Calculated properties

Calculations on lithium cobalt oxide (LiCo₂O₄) (P2/m, monoclinic) with r2SCAN+U yield a net magnetic moment μ of 0.00 μB per atom.
With r2SCAN+rVV10, we obtain for thallium barium chloride (Tl₂BaCl₄) (P4/mmm, tetragonal) a V/N of 29.5 Å³/atom.
With PET-MAD, harmonic (on a structure that the potential relaxed and DFT didn't), we obtain for SbNTeO₇ (C2, monoclinic) a minimum optical mode frequency at Γ from a machine-learning force field (MLFF, imaginary modes negative) of -179 cm⁻¹, a MLIP highest zone-center phonon frequency without the non-analytical correction of 2248 cm⁻¹, a MLIP-predicted frequency of the softest cell-doubling mode (negative for an unstable mode) of -176 cm⁻¹, a frequency of the most unstable phonon mode with a machine-learned interatomic potential (negative, or 0 if all modes are stable) of -179 cm⁻¹ and a phonon ω_max (MLIP) of 2258 cm⁻¹.
Calculations on nickel manganese fluoride (Ni₂Mn₃F₁₀) (C2/m, monoclinic) with r2SCAN+U yield a ΔHf of -2.69 eV/atom.
With r2SCAN+rVV10, we obtain for Gd₂NBr₂ (R3̄m, rhombohedral) a max. atomic moment of 7.05 Bohr magnetons, a magnetic polarization J of 1.52 T, a magnitude of the spin polarisation of the Fermi-level density of states of 82 % and an energy of the lowest non-ferromagnetic order relative to the ferromagnetic state of 0.1 meV per magnetic atom.
With PBEsol+DMFT at 600 K, paramagnetic, we obtain for FeIBr (Cm) (double counting: following, kelvin: 600) a DMFT band gap in the paramagnetic phase of 3.3 eV, a DMFT long-time local moment along one axis in the paramagnetic state, maximum over sites of 3.9 Bohr magnetons and a maximum root-mean-square z component of the instantaneous local moment in DMFT of 3.89 Bohr magnetons.
With PBEsol, we obtain for HfTiCN (P3m1, trigonal) a (ρλ)_avg over directions of 11.26 10⁻¹⁶ Ω m², a product of resistivity and electron mean free path in the ab plane of 14.03 10⁻¹⁶ Ω m², a ρ0λ along c of 8.070 10⁻¹⁶ Ω m² and a Poisson's ratio (Voigt–Reuss–Hill average) of 0.365. As measured, HfTiCN (alloy, Fm-3m) has a Poisson's ratio of 0.21 (sound velocity).
With r²SCAN, we obtain for lithium palladium hydride (LiPdH) (P4/mmm, tetragonal) a V/N of 10.0 Å³/atom.
With r²SCAN, we obtain for strontium lead erbium selenide (SrPb₄Er₄Se₁₁) (C2/m, monoclinic) (temperature: 300) a highest principal lattice thermal conductivity (LTC) at 300 K from an r2SCAN phonon BTE calculation of 1.26 W/m-K, a r2SCAN-BTE orientationally averaged lattice thermal conductivity at 300 K in the isotopically pure limit of 0.83 W/m-K, a proportion of heat-carrying phonon scattering due to four-phonon interactions in an r2SCAN BTE calculation at 300 K of 13 % and a r2SCAN BTE mean free path Λ50 at 50% thermal conductivity accumulation at 300 K of 11.7 nm.
With r²SCAN, we obtain for KLi4Br5 (I-4) a density of 2.72 g cm⁻³, an energy above the convex hull of competing phases of 41 meV atom⁻¹ and a cohesive energy (E_coh) of 3.13 eV/atom.
With PET-MAD-S 1.6 (machine-learned potential), we obtain for CsCl-type HfOs a polycrystalline shear modulus in the Voigt-Reuss-Hill approximation of 109.8 GPa, an E_Hill of 278.8 GPa, a single-crystal elastic constant C11 of 406.5 GPa, a single-crystal elastic constant C12 of 98.34 GPa, a single-crystal elastic constant C44 of 87.35 GPa and a Poisson's ratio (Voigt–Reuss–Hill average) of 0.269.
With r²SCAN, we obtain for NaCl-type YAs (-4.5% biaxial strain in the (001) plane, other dimensions held) a strain energy Es of 78.77 meV atom⁻¹ and an avg. in-plane stress (+ = tension) of -12.88 GPa.
Calculations on ordered Ga₀.₂Al₀.₈ (Cmcm, orthorhombic) with r²SCAN yield a V/N of 16.2 Å³/atom.
With r²SCAN, we obtain for nickel iron selenide (Ni₂FeSe₂) (Ibam, orthorhombic) a net magnetic moment μ of 0.00 μB per atom.
Calculations on cesium potassium nickel fluoride (CsK₂Ni₃F₉) (R3̄m, rhombohedral) with PBE+U yield a cell parameter a of 5.996 Å and a lattice parameter c of 22.37 Å.
Calculations on GaPBr₄Cl₄ (P4̄m2, tetragonal) with r2SCAN+D4 yield a net magnetic moment μ of 0.00 μB per atom.
Calculations on Ca₂CuO₂Cl₂ (100) (I4/mmm, tetragonal) (5.7 Å film) with PBEsol yield a vacuum work function of 4.69 eV.
With LDA, we obtain for an atomically thin sheet of copper iodide (CuI) (P3m1, trigonal) (3 layers) a cleavage energy Ecl of 0.15 J/m².
Calculations on ordered InP₀.₆Sb₀.₄ (112̄0) (R3m, rhombohedral) (4.3 Å film) with PBE+D3(BJ) yield an E_vac − E_VBM of 5.11 eV.
Calculations on V (Im-3m) (+1.5% biaxial strain in the (110) plane) with PBEsol yield a near-Fermi-level density of states (DOS, window half-width ≈ 0.2 eV) of 1.719 states/eV per atom, a Fermi-surface average of vF of 4.026 10⁵ m/s, a Drude plasma energy ħω_p averaged over directions of 8.320 eV, a (ρλ)_avg over directions of 3.422 10⁻¹⁶ Ω m², a strain energy Es of 3.116 meV atom⁻¹ and an avg. in-plane stress (+ = tension) of 2.475 GPa. Measurements on unstrained V (Im-3m) find a plasma energy of 5.2 eV.
With SevenNet-l3i5 (machine-learned potential), we obtain for T2-MgAl2C2 (P-3m1) a ΔHf of -0.13 eV/atom.
Calculations on magnesium zinc sulfide (MgZn₂S₃) (P3m1, trigonal) with PET-OMAD-S (machine-learned potential) yield a V/N of 20.3 Å³/atom.
With r²SCAN, we obtain for cubic SrSnO₃ (at 7.5 GPa) (remark: doubtful) a reciprocal of the direction-averaged inverse hole effective mass of 1.031 m_0.
With r2SCAN+rVV10, we obtain for NiBi2 (C2/m) a V/N of 23.4 Å³/atom.